Al2Mg15Sr2 in #166 / r²SCAN / atomic volume 25 Å³/atom
MoTi4Te4 in #87 / GGA-PBEsol / atomic volume 20 Å³/atom
Ge3TeF6 in #1 / r2SCAN+D4 / atomic volume 18 Å³/atom
Sr2OF2 in #62 / r2SCAN+rVV10 / atomic volume 16 Å³/atom
cubic zirconium nitride / LDA / atomic volume 12 Å³/atom; vs lab value: volume = 11.99 Å³/atom (diffraction)
zinc oxide in #216, biaxial ε∥ = -2%, (001) plane / WC / atomic volume 12 Å³/atom; vs lab value: unstrained ZnO (P63mc): volume = 11.90 Å³/atom (298 K, diffraction)
CuAu-ordered InGaP2 in P-4m2, +1% biaxial strain in the (001) plane / MACE-MPA-0 (machine-learned potential) / atomic volume 24 Å³/atom
Li2TiN2 in P42/nmc / r²SCAN / atomic volume 10 Å³/atom